CaNiCl₃ [Pm-3m] was studied in r2SCAN, where its average volume per atom equals 20.3 Å³/atom.

Within HSE (33% exact exchange) defect energies in mass action, Zn-doped GaSb (10^19.95 cm⁻³) grown at 700 °C with an anion share of 1 is found to have a log₁₀ of the valence-band hole concentration in cm⁻³ of 19.94, a log10 of the solid solubility limit in atoms/cm³ of 20.75 and a dopant supersaturation of -0.373 eV.

cesium tetrafluoroantimonate(III) (CsSbF₄) [P2₁] was studied in a switching path (energies and Berry phases in r2SCAN), where its theoretical polarization switching field equals 7.8 MV/cm.

Within PBE, Ge2Sc2S5 [P-3m1] is found to have a reciprocal of the direction-averaged inverse hole effective mass of 0.536 m_e.

a dilute solid solution of zirconium in copper held at 380 °C and +0.2 GPa was studied in LDA (remark: positive pressure is hydrostatic tension), where its binding energy between a solute atom and a vacancy equals 0.447 eV, its hopping attempt frequency equals 4.95 THz, its activation energy for solute diffusion equals 1.67 eV and its decimal logarithm of the solute diffusion coefficient in square centimetres per second equals -14.90.

L21 ScPd₂Ga was studied in vdW-DF2, where its average volume per atom equals 17.9 Å³/atom. As measured, it has a volume of 15.97 Å³/atom (diffraction).

Within LDA, a sheet of BiCl3 (+1.6% uniaxial strain in its plane, at right angles to a shortest lattice vector) is found to have an electron effective mass m* of 0.69 m_e.

Within r2SCAN, W2CO2 [P-6m2] is found to have an enthalpy of formation of -1.29 eV per atom.

hexagonal lanthana [P-3m1] was studied in PBEsol, where its frequency of the lowest Γ-point optical mode (negative values denote imaginary frequencies) equals 104.0 1/cm, its isotropic average of the lattice thermal conductivity tensor at room temperature equals 4.052 W/(m·K), its lattice thermal conductivity κ⊥ (normal to c) at room temperature equals 4.100 W/(m·K), its κL,c(300 K) equals 3.955 W/(m·K) and its κl,avg (300 K, no isotope scattering) equals 4.053 W/(m·K).

rock-salt calcium sulphide was studied in GW (G₀W₀@PBE), where its calculated bandgap equals 4.04 eV. When it is measured, the band gap is 4.41 eV.

MgMnCoNi [F-43m] was studied in r2SCAN, where its calculated bandgap equals 0.00 eV.

Within r2SCAN+D4, Zr(OH)₄ [Cmmm] is found to have a mass density of 3.74 g/cm³ and a ΔE vs. competing phases of 222 meV/atom. As measured, Zr(OH)4 (amorphous) has a density of 3.25 g/cm³ (powder).

Within DD-r2SCANH with spin-orbit coupling, magnesium metagermanate (MgGeO₃) [C2/m] is found to have a calculated bandgap of 6.57 eV. In the lab, MgGeO3 (Pbca) shows an optical gap of 5.68 eV (polycrystal, 295 K, diffuse reflectance).

CaZnSi [P6₃/mmc] was studied in r2SCAN, where its ρ(300 K) equals 79.8 μΩ·cm.

SbTe₂ [P-3m1] was studied in r2SCAN+rVV10, from the Fermi surface, where its mean free-carrier plasma frequency ωpl equals 5.04 eV.

Within r2SCAN, SrCaSi2N4 [Pc] is found to have a magnetization M of 0.00 μ_B/atom.